First-principles data

Crystal, Symmetry, Case, Functional, Remark, Result, measured
Mg5Ga2Sn2, "Cmce, no. 64", -, DFT (r2SCAN), -, mean Bader basin volume (Mg) 7.6 Å³; mean Bader basin volume (Ga) 37.1 Å³; mean Bader basin volume (Sn) 42.5 Å³, -
KBi2OS2Cl, "P4/nmm, no. 129", -, r²SCAN+rVV10, -, density 5.80 g/cm³; energy above competing phases 49 meV/atom; cohesive energy 3.50 eV/atom, -
zinc-blende CuI, -, -, DFT (r2SCAN), -, density 5.79 g/cm³; energy above competing phases 22 meV/atom; cohesive energy 2.77 eV/atom, "density 5.62 g/cm³ (cubic), cohesive energy 123 kcal/mol, or 2.67 eV per atom (four-coordinate structure)"
TiPtAl, "P-62c, no. 190", -, DFT (r2SCAN), -, energy of formation -0.99 eV per atom, -
BaSr4O5, "C2/m, no. 12", oxygen 1s core state, hybrid DFT (HSE06), -, binding energy from the valence band top 525.65 eV, -
Ni3PdO, "Pm-3m, no. 221", -, hybrid DFT (HSE06), -, sizes of the largest moments within atomic spheres (Ni) 0.80 μB; sizes of the largest moments within atomic spheres (Pd) 0.25 μB; sizes of the largest moments within atomic spheres (O) 0.12 μB, -
tetragonal KGa3(112)/rock-salt MgO(100), -, -, r²SCAN+rVV10 with HSE06 band edges, -, valence offset (film less substrate) 3.39 eV; conduction offset (film less substrate) -2.78 eV, -
alpha-SrSiO3, C2/c, electrons, HSE06 with spin–orbit coupling, -, Seebeck coefficient at 600 K (doping 1e+18 per cm³) -485 μV/K; Seebeck coefficient at 600 K (doping 1e+19 per cm³) -290 μV/K; Seebeck coefficient at 600 K (doping 1e+20 per cm³) -118 μV/K, -
Ca2CrH6, "Fm-3m, no. 225", -, r²SCAN with spin–orbit coupling, -, magnetic anisotropy constant -0.24 MJ/m³; magnetic anisotropy energy -0.14 meV per magnetic atom; spin magnetisation 0.25 T, -
wurtzite AlN, "P6_3mc, no. 186", Ti_Al-C_N, DFT (r2SCAN), -, metastable transition level above valence band (+3/+2) -0.90 eV, -
VMo3, Fm-3m, at 5 GPa, SG4, -, theoretical band gap 0.00 eV, -
CrMoSe2S2, P-6m2, at 300 K, r²SCAN+rVV10, -, frequency below which heat is carried in 100 nm grains (50%) 101 cm-1; frequency below which heat is carried in 100 nm grains (90%) 169 cm-1, -
Am4Cm6O19, "Cm, no. 8", -, DFT (r2SCAN), -, plasma frequency 0.82 eV; rms Fermi velocity 1.07 ×10⁵ m/s; resistivity times mean free path 87.0 ×10⁻¹⁶ Ω m²; lowest plasma frequency 0.43 eV; highest plasma frequency 0.99 eV; resistivity times mean free path along best axis 65.4 ×10⁻¹⁶ Ω m², -
Ca2Ir5B4, Fmmm, "neutral Ir vacancy (site 1 of 3), 44-atom cell", OFR2, -, density of states within about 0.4 eV of the Fermi level 0.219 states/eV per atom, -
(001) rutile TaO2 surface, "P4_2/mnm, no. 136", "top layer TaO2, then TaO2", DFT (r2SCAN), -, surface energy 1.48 J/m², -
V2F7, "C2/c, no. 15", -, r²SCAN+U, -, largest spin moment within a sphere 1.52 μB; mean spin splitting in the top 1 eV of filled states 0.028 eV; mean spin splitting in the bottom 1 eV of empty states 0.018 eV; best other order less best altermagnet 0.8 meV per magnetic atom, -
VS4At, "P-1, no. 2", -, r²SCAN+rVV10, -, plasma frequency 0.83 eV; rms Fermi velocity 1.79 ×10⁵ m/s; resistivity times mean free path 173 ×10⁻¹⁶ Ω m²; lowest plasma frequency 0.14 eV; highest plasma frequency 1.37 eV; resistivity times mean free path along best axis 72.1 ×10⁻¹⁶ Ω m², -
LiAc3Fe2O9, "P-3m1, no. 164", -, r²SCAN+U, -, states at Fermi level with spin-orbit coupling 0.08 per eV per atom, -
ZnHgSeTe, "P3m1, no. 156", (001)-plane biaxial strain: +1.5%, hybrid DFT (HSE06), -, theoretical smallest direct gap 0.235 eV, -
Zr3PbO, "Cmcm, no. 63", -, DFT (r2SCAN), -, volume 18.7 Å³ per atom, -
Sr6BiSb2As, "P2_1/c, no. 14", -, r²SCAN+rVV10, -, nearest neighbours (Sr–As) 3.02 Å; nearest neighbours (Sr–Bi) 3.24 Å; nearest neighbours (Sr–Sb) 3.30 Å, -
corundum-type V2O3, R-3c, -, rVV10, -, volume 10.1 Å³ per atom, volume 9.91 Å³/atom (diffraction)
CaCuVTe3, "P2_1/m, no. 11", calculated at 300 K, r²SCAN+rVV10, -, cubic forces at classical thermal displacements percent of harmonic 24; four phonon percent of heat carrying phonons scattering 17; tunnelling percent of conductivity 14, -
2H-CuAlO2, "P6_3/mmc, no. 194", "O_i center, growth conditions giving the lowest defect formation energy", r²SCAN with HSE06 band edges, further charges may be stable, formation energy with Fermi level at valence band top (charge 0) 2.00 eV; formation energy with Fermi level at valence band top (charge -1) 4.11 eV; formation energy with Fermi level at valence band top (charge -2) 6.64 eV, -
Rb2Pa(PO4)2, "P-3, no. 147", -, DFT (r2SCAN), -, electron mass (in the ab plane) 5.6 m_e, -
monoclinic NbTe2(10-1)/rock-salt KH(100), -, -, r²SCAN+rVV10, -, shortest distance across 2.93 Å; interface dipole 1.20 eV, -
(100) CaLaFe2O6 surface, "Pmn2_1, no. 31", "top layer 2 O, then 2 Fe", DFT (r2SCAN), -, work function 5.29 eV, -
wurtzite GaN, "P6_3mc, no. 186", v_Ga-Mg_Ga, DFT (r2SCAN), Mg_Ga–v_Ga(-4) may not be converged; Mg_Ga–v_Ga can rearrange into a lower defect, binding energy (positive if they attract) (Mg_Ga(-1) + v_Ga(-3) → Mg_Ga–v_Ga(-4)) -1.42 eV, -
stannite Cu2CdGeSe4, "I-42m, no. 121", Mg_Cu center, hybrid DFT (HSE06), further charges may be stable, transition level above valence band (+1/0) 0.85 eV; transition level below conduction band (+1/0) 0.00 eV, -
VCr2Pd9, P4/mmm, -, DFT (r2SCAN), -, net moment 0.11 μB per atom, -
Mg5S4Se, I4/mmm, -, DFT (r2SCAN), without LO-TO splitting, top optical phonon 358 cm⁻¹, -
quadruple perovskite YCr4Cu3O12, -, -, DFT (r2SCAN), doubtful, lattice constant a 7.244 Å; density 5.936 g/cm³; mean distance to the nearest neighbour 1.952 Å, -